Simulation summary

Cr5RbS8 (C2/m)
functional: r2SCAN meta-GGA
volume: 19.0 Å³ per atom
lab value: volume = 18.40 Å³/atom (diffraction)

AlScY2N4 (C2/m)
functional: DFT (PBEsol)
volume: 12.1 Å³ per atom

Pd3NiTi2Si2Ge2 (C2)
functional: PET-OMat-S (machine-learned potential)
volume: 15.4 Å³ per atom

ZnBiLaO4 (P21/c)
functional: r2SCAN+rVV10
volume: 14.6 Å³ per atom

HoSeO3F (P21/c)
functional: r2SCAN meta-GGA
volume: 13.2 Å³ per atom

RaMg2As2 (P-3m1)
functional: r2SCAN+rVV10
volume: 27.9 Å³ per atom

In3CdAsSe4 (P1)
functional: r2SCAN+rVV10
volume: 28.6 Å³ per atom

La4AuGaO (Cmcm)
functional: r2SCAN meta-GGA
volume: 27.4 Å³ per atom